Simulation summary

Ag2NiCl6 (Pnnm, No. 58) by r2SCAN+U -> max. atomic-sphere spin moment m_s 1.66 Bohr magnetons, avg. spin splitting (VBM − 1 eV to VBM) 0.043 eV, avg. spin splitting (CBM to CBM + 1 eV) 0.047 eV, maximum current spin polarization 6 %, energy of the most stable non-altermagnetic spin configuration with respect to the most stable altermagnetic one 4.9 meV per magnetic atom
Ti6CoGa2 (P-62m) by r2SCAN -> max. atomic-sphere spin moment m_s 0.65 Bohr magnetons
Ni9In2Sb (P4/mmm) by r2SCAN -> max. atomic-sphere spin moment m_s 0.37 Bohr magnetons
allochalcoselite (PbCu6O2(SeO3)2Cl5) by r2SCAN+U+rVV10 -> max. atomic-sphere spin moment m_s 0.69 Bohr magnetons, energy of the most stable non-altermagnetic spin configuration with respect to the most stable altermagnetic one -6.2 meV per magnetic atom
V2RhAu (P4/mmm, No. 123) by r2SCAN -> max. atomic-sphere spin moment m_s 1.31 Bohr magnetons, avg. spin splitting (VBM − 1 eV to VBM) 0.139 eV, avg. spin splitting (CBM to CBM + 1 eV) 0.13 eV, maximum current spin polarization 18 %, energy of the most stable non-altermagnetic spin configuration with respect to the most stable altermagnetic one 5.3 meV per magnetic atom
BaGd2CoO5 (Immm, No. 71) by r2SCAN+U -> max. atomic-sphere spin moment m_s 6.86 Bohr magnetons
Mn2CuAl3 (Cmmm, No. 65) by r2SCAN -> max. atomic-sphere spin moment m_s 3.09 Bohr magnetons
Ca2LaTi2O7 (I4/mmm, No. 139) by r2SCAN+U -> max. atomic-sphere spin moment m_s 0.28 Bohr magnetons
Mn2RuRh9 (P4/mmm, No. 123) by r2SCAN -> max. atomic-sphere spin moment m_s 3.74 Bohr magnetons
GaCrS3 (Pnma, No. 62) by r2SCAN -> max. atomic-sphere spin moment m_s 2.78 Bohr magnetons, avg. spin splitting (VBM − 1 eV to VBM) 0.011 eV, avg. spin splitting (CBM to CBM + 1 eV) 0.009 eV, energy of the most stable non-altermagnetic spin configuration with respect to the most stable altermagnetic one 2.8 meV per magnetic atom
Cs2NpO2S2 (C2/m, No. 12) by r2SCAN+rVV10 -> max. atomic-sphere spin moment m_s 0.93 Bohr magnetons
Ba2NiCl6 (P21/c, No. 14) by r2SCAN+U+rVV10 -> max. atomic-sphere spin moment m_s 1.68 Bohr magnetons, avg. spin splitting (VBM − 1 eV to VBM) 0.013 eV, avg. spin splitting (CBM to CBM + 1 eV) 0.002 eV, energy of the most stable non-altermagnetic spin configuration with respect to the most stable altermagnetic one 0.4 meV per magnetic atom
FeAl2Se3S (P1, No. 1) by r2SCAN -> max. atomic-sphere spin moment m_s 3.32 Bohr magnetons
RaLaFeO4 (I4mm, No. 107) by r2SCAN+U -> max. atomic-sphere spin moment m_s 3.78 Bohr magnetons
Sr3Cu2RhO9 (P-3m1, No. 164) by r2SCAN -> max. atomic-sphere spin moment m_s 1.25 Bohr magnetons
LaY2Mg (P4/mmm, No. 123) by r2SCAN -> max. atomic-sphere spin moment m_s 0.34 Bohr magnetons
Nb2Co2Ni (Immm) by r2SCAN -> max. atomic-sphere spin moment m_s 0.86 Bohr magnetons
Cu2CoF9 (C2/m, No. 12) by r2SCAN+U -> max. atomic-sphere spin moment m_s 3.02 Bohr magnetons
K3FeO3 (C2/m, No. 12) by r2SCAN+U -> max. atomic-sphere spin moment m_s 3.65 Bohr magnetons
Y2CoZnC (P4/mmm, No. 123) by r2SCAN -> max. atomic-sphere spin moment m_s 1.12 Bohr magnetons
LaCo4Ga (P6/mmm, No. 191) by r2SCAN -> max. atomic-sphere spin moment m_s 1.78 Bohr magnetons; vs lab value: LaCo4Ga (alloy, P6/mmm): ordered moment = 1.2 μB (for Co, 293 K, neutron powder diffraction)